Calculated properties

Crystal & Space group & Case & observed & Method & Remark & Highest-frequency Γ mode without LO–TO splitting [cm^-1] \\
\hline
Ba$_{3}$I$_{5}$Cl & Amm2 & - & - & r2SCAN+rVV10 & without LO-TO splitting & 120 \\
rock-salt SrO & Fm$\bar{3}$m & pressure: 6 GPa & SrO (Fm-3m) at ambient pressure: highest zone-centre phonon = 224 cm⁻¹ & DFT (PBEsol) & without LO-TO splitting & 241 \\
TaSiGe$_{2}$ & R$\bar{3}$m & - & - & DFT (PBEsol) & without LO-TO splitting & 270 \\
Ca$_{3}$BN$_{3}$ & P4/mmm & - & - & DFT (r2SCAN) & without LO-TO splitting & 1724 \\
fluorite CeO$_{2}$ & - & +1% uniaxial strain parallel to [111] & unstrained CeO2 (fluorite, Fm-3m): highest zone-centre phonon = 465 cm⁻¹ & DFT (PBEsol) & without LO-TO splitting & 433 \\
Zn$_{2}$BeS$_{3}$ & P3m1 & - & - & DFT (PBEsol) & without LO-TO splitting & 586 \\
CuYCaBr$_{6}$ & C2 & - & - & r2SCAN+rVV10 & without LO-TO splitting & 238 \\
BaTeF$_{6}$ & Fdd2 & - & - & DFT (r2SCAN) & without LO-TO splitting & 628 \\